{"formula": "Hf2ZrGa3Al6", "sg": "Fmmm", "case": "ε_biax = +1.6% in the (001) plane", "xc": "DFT-PBEsol", "cell volume per atom [Å^3/atom]": 17.5}
{"formula": "YSc7", "sg": "Fm-3m", "case": "La on the Y site (La_{Y}), 1 out of 4", "xc": "TM", "remark": "doubtful: it includes the strain energy of another functional's geometry", "energy of substitution [eV]": 0.08}
{"formula": "MgAg2SiTe4", "sg": "I-42m", "case": "ε_biax = -2% in the (100) plane", "xc": "MACE-MPA-0 (machine-learned potential)", "strain-induced change in total energy [meV per atom]": 2.876, "mean biaxial stress (tension positive) [GPa]": -0.717}
{"formula": "CdIn2SiO6", "sg": "R3", "xc": "r²SCAN+D4", "remark": "without LO-TO splitting", "highest optical phonon frequency at Γ [cm-1]": 709}
{"formula": "CuB2O4 (copper metaborate)", "sg": "P21/c", "xc": "DFT-r2SCAN", "cell volume per atom [Å^3/atom]": 9.2, "experimental value": "CuB2O4 (I-42d): volume = 8.82 Å³/atom (diffraction)"}
{"formula": "La3AlVS7", "sg": "P63", "xc": "DFT-r2SCAN", "highest lattice vibrational frequency [cm-1]": 488, "highest longitudinal-optic mode frequency at the Brillouin zone centre [cm-1]": 485, "average phonon wavenumber [cm-1]": 208, "equivalent Debye temperature for the first phonon frequency moment [K]": 398, "largest gap in the phonon spectrum [cm-1]": 68, "zero-point vibrational energy (ZPVE) [meV per atom]": 38.6}
{"formula": "K2NaScCl6", "sg": "P21/c", "xc": "r²SCAN with spin–orbit coupling", "SOC-induced valence-band spin splitting [meV]": 0.00, "spin-splitting parameter α of the valence band [eV Å]": 0.00, "CB spin splitting [meV]": 0.00, "conduction-band spin-splitting constant α [eV Å]": 0.00}
{"formula": "Ta3RuCN3", "sg": "Pm", "xc": "optB88-vdW", "DOS within ~0.2 eV of EF [states/eV per atom]": 0.201}